First-principles data

## orthorhombic FeLa4S10Sb2 in Pbcm
HSE results
atomic volume: 22.6 A^3/atom
expt.: volume 22.43 Å³/atom (293 K, diffraction)

## cubic O8Sr6Ta in Fm-3m
GGA-PBEsol results
atomic volume: 17.2 A^3/atom

## monoclinic Au2In2SSe4Zn in Cm
HSE12s+SOC results
atomic volume: 25.8 A^3/atom

## orthorhombic AlGd2Ni2 in Immm
r2SCAN+rVV10 results
atomic volume: 18.7 A^3/atom

## tetragonal Li2N4PuU in I-4m2
r²SCAN results
atomic volume: 13.2 A^3/atom

## GeSi7 in Pmm2, +2% uniaxial strain along [001]
r²SCAN results
atomic volume: 20.6 A^3/atom

## tetragonal BaPdSi3 in I4mm
r²SCAN results
atomic volume: 19.9 A^3/atom

## monoclinic FrTe2V in C2/c
r²SCAN results
atomic volume: 43.0 A^3/atom

## hexagonal Al3Pd2PtZr3 in P-62m
r²SCAN results
atomic volume: 17.8 A^3/atom

## orthorhombic BaCuOS in Pmmm, -1.5% [001] uniaxial strain
HSE03+SOC results
atomic volume: 20.1 A^3/atom

## tetragonal Li2MnO4Ti in I-4m2
r2SCAN+U results
atomic volume: 9.6 A^3/atom

## Y3Ag2Ga3 in Cmcm
r²SCAN results
atomic volume: 21.7 A^3/atom

## hexagonal ordered Mg0.5Zn1.5Ag in P6/mmm
HISS+SOC results
atomic volume: 17.5 A^3/atom

## SbSeCl in P3m1
HSE06+D3 results
atomic volume: 28.5 A^3/atom

## orthorhombic F3Pb2 in Pmc21
r2SCAN+rVV10 results
atomic volume: 17.4 A^3/atom

## cubic ordered Mg0.75Zn0.25O in Pm-3m, -3% [111] uniaxial strain
GGA-PBEsol results
atomic volume: 9.3 A^3/atom